Simulation summary

When SrMg2As2 (P-3m1) is calculated with PET-OMAD-S (machine-learned potential), the volume per atom is 24.6 Å3/atom.

We ran PBEsol on NbRh (P4/mmm) and found that its E_form is -0.43 eV atom⁻¹.

We ran r2SCAN+rVV10 on GaSeBr (Pmn21) and found that its volume per atom is 27.4 Å3/atom.

We ran r2SCAN on MnFeCo2P4 (Pmc21) and found that its volume per atom is 11.4 Å3/atom.

We ran PBE on CaF2-type PtGa2 and found that its E_form is -0.59 eV atom⁻¹.

When SrSb2O6 (P63/mcm) is calculated with HSE06, the calculated minimum direct band gap is 5.09 eV.

We ran PBEsol, Reuss's bound at 300 K on Li4Mg3HgAs4 (P-43m) and found that its Reuss-averaged bulk modulus at 300 K (PBEsol) is 46 GPa.

We ran r2SCAN+rVV10 on Na2NiO2 (Cmc21) and found that its E_form is -1.41 eV atom⁻¹.

We ran PW91 on zincite (ZnO) and found that its volume per atom is 12.3 Å3/atom. Experiment gives it a volume of 11.90 Å³/atom (293 K, diffraction).

When Ti2CS (P63/mmc) is calculated with PET-OMAD, quasi-harmonic to first order (on a structure that the potential relaxed and DFT didn't), the orientationally averaged coefficient of linear thermal expansion α at 300 K from a machine-learned interatomic potential is 7.4 ×10⁻⁶ K⁻¹, the mean linear thermal expansion coefficient from 300 to 1000 K predicted by a machine-learning potential is 8.8 ×10⁻⁶ K⁻¹, the linear thermal expansion coefficient along the a axis at 300 K from a machine-learning potential is 5.4 ×10⁻⁶ K⁻¹, the linear thermal expansivity parallel to b at T = 300 K (machine-learned force field) is 5.4 ×10⁻⁶ K⁻¹ and the MLIP-predicted c-axis CTE at 300 K is 11.5 ×10⁻⁶ K⁻¹. When it is measured, the linear thermal expansion coefficient is 9.3 10⁻⁶/K (211 MAX phase, polycrystal, dilatometry), the linear thermal expansion coefficient is 8.6 10⁻⁶/K (powder, in the basal plane, 298 to 1073 K, high-temperature X-ray diffraction) and the linear thermal expansion coefficient is 8.82 10⁻⁶/K (Ti4C2S2 type, along c, 298 to 1222 K).

We ran r2SCAN+rVV10 on Ca2SiI6 (R-3) and found that its E_form is -1.24 eV atom⁻¹.

When YMgPd (P-62m) is calculated with r2SCAN, the intrinsic resistivity at 300 K is 58.0 μΩ-cm.

When 1T-Lu2CCl2 is calculated with r2SCAN+rVV10, the volume per atom is 20.1 Å3/atom.

We ran r2SCAN on gamma′-V2O5 (Pnma) (NSP calculation) and found that its volume per atom is 13.8 Å3/atom. Experimentally, V2O5 (Pmmn) has a volume of 12.91 Å³/atom (diffraction).

When BaHgGa (P63/mmc) is calculated with r2SCAN+rVV10, the shear modulus G is 17 GPa and the Young's modulus is 45 GPa.

When Mo3C2 (Pmn21) is calculated with r2SCAN, the density is 8.89 g/cm³, the E_hull (compound itself excluded from the hull) is 81 meV/atom, the cohesion energy is 6.49 eV atom⁻¹ and the DOS at the Fermi level is 0.41 per eV per atom.

When Ga6AlSb7 (R3) is calculated with SevenNet-l3i5 (machine-learned potential), the lowest zone-center optical phonon frequency (negative if imaginary) is 52.22 cm-1.

We ran PBE on Sc3ReC4 (Immm) and found that its volume per atom is 11.7 Å3/atom.

We ran r2SCAN+U on Mn18VO20 (P-42m) and found that its density is 4.30 g/cm³ and its E_hull (compound itself excluded from the hull) is 33 meV/atom.

When LiCaP (Pnma) is calculated with r2SCAN, the Fröhlich hole–LO-phonon coupling constant α is 0.98, the large-polaron binding energy Ep (holes) is 40.2 meV, the ε∞ (polaron model input) is 7.29, the static dielectric constant used in the polaron calculation is 16.4 and the average energy of the polar LO modes is 41 meV.

We ran HSE06 on Bi2O3 (C2/m) and found that its calculated bandgap is 2.84 eV. When Bi2O3 (α, monoclinic, P21/c) is measured, the band gap is 2.85 eV.

When Cr2VO6 (Pna21) is calculated with r2SCAN+U, the net magnetization is 0.56 μB per atom.

We ran HSE06, of the electrons alone, at long wavelengths on NaScTi2O6 (Pmn21) and found that its double refraction is 0.102 and its RI is 2.268.

When YGa3Br6 (R3) is calculated with r2SCAN+rVV10, the E_form is -1.12 eV atom⁻¹.